DFT results

Q: What does HSE06 give for CuIrNa2H6 (P-3m1)?
A: The computed minimum direct band gap is 2.76 eV, the computed E_gap with SO coupling is 2.43 eV and the computed smallest same-k valence-to-conduction gap with SOC is 2.79 eV.

Task: estimate the r²SCAN+rVV10 result for Ba2FeSbSe5 (Pnma).
Answer: minimum iron–selenium bond distance d_min 2.33 angstrom, minimum antimony–selenium bond distance d_min 2.58 angstrom and minimum barium–selenium bond distance d_min 3.36 angstrom

Q: What does r²SCAN give for HgSb2 (P-3m1)?
A: The electronic density of states near the Fermi level (within about 0.4 eV) is 0.316 states/eV per atom.

Q: What does r²SCAN give for In3Co28La18 (I4/mmm)?
A: The Co–Co nearest-neighbor distance is 2.38 angstrom, the minimum lanthanum–cobalt bond distance d_min is 2.95 angstrom and the In–In nearest-neighbor distance is 3.17 angstrom.

Q: What does r²SCAN+U give for NaVMo2O8 (C2/m)?
A: The E_f is -2.1 eV atom⁻¹.

Task: estimate the GGA-PBEsol result for ordered SiMo0.5W0.5O5 (P-1).
Answer: mean clamped-ion dielectric constant 5.188 and direction-averaged n(0) 2.278

Task: estimate the r²SCAN result for Sn2PtRuTa2 (I-42d).
Answer: principal EFG component Vzz at the Ta site -5.00 ×10²¹ V/m², Ta quadrupolar asymmetry parameter ηQ 0.85, magnitude of the Ta quadrupole coupling constant 383 MHz, position of the highest-frequency peak in the tantalum NQR spectrum 75.7 MHz, principal EFG component Vzz at the Ru site 1.04 ×10²¹ V/m² and Ru quadrupolar asymmetry parameter ηQ 0.00

Q: What does HSE03 give for Ni2LaSbN (Cmcm)?
A: The electronic density of states near the Fermi level (within about 0.4 eV) is 0.440 states/eV per atom.

Q: What does PBEsol+DMFT give for W3CrC2N2 (P3m1)?
A: The largest screened d-shell local moment in the paramagnetic phase is 0.187 μ_B, the maximum short-time (τ = 0) d-shell moment is 1.924 μ_B and the mass enhancement factor is 1.104.

Q: What does r²SCAN with HSE06 band edges give for V_O in Hf3SiO8 (I-42m) (8i site at (0.2, 0.2, 0.42), under the growth conditions most favorable for the defect)?
A: The formation energy with the Fermi level at midgap is 0.06 eV.

Task: estimate the r²SCAN result for D019 Ir3W.
Answer: a-axis length 5.510 angstrom, lattice parameter c 4.395 angstrom, calculated density 21.86 g/cm³, mean nearest-neighbour distance 2.712 angstrom and mean Ir–neighbor distance (12 nearest neighbors) 2.733 angstrom
Experiment gives it a = 5.496, c = 4.39 Å (diffraction).

Q: What does PET-OMAD-S (machine-learned potential) give for ordered ZrMoSi0.25Ge0.75 (Pm)?
A: The E_f is -0.7 eV atom⁻¹.

Task: estimate the r²SCAN with HSE06 band edges result for Mg_Sc in NH4ScAs2O7 (P21/c) (in equilibrium with the host's decomposition products) (remark: further charges may be stable; The perfect crystal gains by a distortion that a defect or a carrier set off in another calculation, so it is probably unstable at 0 K, and these numbers are for the undistorted form).
Answer: formation energy with the Fermi level at midgap 1.16 eV

Task: estimate the r²SCAN result for ordered CaSn0.75Ge0.25N2 (R-3m).
Answer: Bader partial charge averaged over Ca sites 1.46 e, Bader partial charge averaged over Sn sites 2.06 e, Bader partial charge averaged over Ge sites 1.85 e and Bader partial charge averaged over N sites -1.73 e

Q: What does r²SCAN+rVV10 give for PtS6Cl2 (P-1)?
A: The cohesive energy with SOC is 3.16 eV atom⁻¹.

Q: What does r²SCAN give for MoZnO4 (P-1)?
A: The volume is 14 A^3/atom.
Experiment gives it a volume of 14.27 Å³/atom (diffraction).

Q: What does r²SCAN+rVV10 give for Cd2Cs3GeCl9 (P-3m1)?
A: The electron DOS effective mass is 0.31 m_0, the Nc at 300 K is 4.4e+18 per cm³, the energy separation to the next conduction band is 1.83 eV, the valence-band hole effective mass is 0.77 m_0, the hole density-of-states effective mass is 1.2 m_0 and the valence-band effective DOS at 300 K is 3.3e+19 per cm³.

Q: What does r²SCAN give for MgRb2H4 (I4/mmm)?
A: The calculated density is 2.723 g/cm³, the mean nearest-neighbour distance is 2.274 angstrom, the a-axis length is 4.145 angstrom, the lattice parameter c is 14.14 angstrom and the avg. NN distance at the Rb site (9 neighbors) is 2.934 angstrom.

Q: What does r²SCAN give for CuLuO2 (R-3m)?
A: The EST (hole) is 0.04 eV and the depth of the hole polaron level is 0.52 eV.

Q: What does GGA-PBEsol give for ReLa2O5(100) (I4/m) (8.9 Å thin film)?
A: The mean nearest-neighbour distance is 2.067 angstrom, the film thickness (nucleus to nucleus) is 7.514 angstrom and the minimum distance between any two atoms is 1.822 angstrom.

Task: estimate the HSE06 with spin–orbit coupling result for free holes in Ca2P2Se6 (P21/c).
Answer: maximum power factor divided by relaxation time at 300 K 15 ×10¹⁰ W/(m K² s), maximum power factor divided by relaxation time at 600 K 20 ×10¹⁰ W/(m K² s) and maximum power factor divided by relaxation time at 900 K 20 ×10¹⁰ W/(m K² s)

Q: What does PET-MAD-S 1.6 (machine-learned potential) give for AlN (R3m)?
A: The volume is 10 A^3/atom.
Measurements on AlN (P63mc) find a volume of 10.43 Å³/atom (diffraction).

Q: What does r²SCAN give for a copper dialuminide contact to Cd2SeTe(110)?
A: The interfacial energy is 0.80 J m⁻².

Task: estimate the DD-RSH-CAM result for SrLa2Te2F4 (I4/mmm) (on the lattice of SrLa2Se2F4).
Answer: computed direct band gap 1.370 eV

Q: What does HSE06 give for Al2TlBr8 (C2/m)?
A: The computed energy band gap is 0.3 eV.

Q: What does HSE06 give for the (101) surface of Ge (P42/mnm) (9.7 Å film, hydrogen-capped)?
A: The surface electron affinity (EA) is 3.3 eV.

Q: What does r²SCAN give for AuCa3 (Cmcm)?
A: The ρλ along the worst axis is 22.7 ×10⁻¹⁶ Ω m².

Q: What does r²SCAN+U give for NpInPb2Br8 (P2/m)?
A: The convex hull distance ΔE_hull is 46 meV per atom and the calculated density is 5.10 g/cm³.

Task: estimate the r²SCAN result for GaZnIrRu (F-43m).
Answer: magnetic moment at the Ru site 0.12 μ_B and magnetic moment at the Ir site 0.06 μ_B

Task: estimate the r²SCAN result for Zr3N2S (P63/mmc).
Answer: ħω_p 3.22 eV, vF,rms 4.67 ×10⁵ m/s, ρ0λ product 24.3 ×10⁻¹⁶ Ω m², smallest intraband plasma frequency 3.09 eV, maximum plasma energy ħω_p 3.47 eV and product of resistivity and electron mean free path along the most favourable axis 23.8 ×10⁻¹⁶ Ω m²

Task: estimate the HSE06 with spin–orbit coupling result for free holes in RbVO2(SeO4)·3H2O (P21) (remark: The holes are so heavy that they may hop rather than move in bands, which the calculation assumes).
Answer: absolute Seebeck coefficient S(T = 300 K) at doping level N = 1e+18 cm⁻³ 759 μV/K, absolute Seebeck coefficient S(T = 300 K) at doping level N = 1e+19 cm⁻³ 561 μV/K, absolute Seebeck coefficient S(T = 300 K) at doping level N = 1e+20 cm⁻³ 362 μV/K and absolute Seebeck coefficient S(T = 300 K) at doping level N = 1e+21 cm⁻³ 158 μV/K

Q: What does r²SCAN+rVV10 give for FeCoCs2Se4 (Fddd)?
A: The magnetization M is 0.0 μ_B/atom.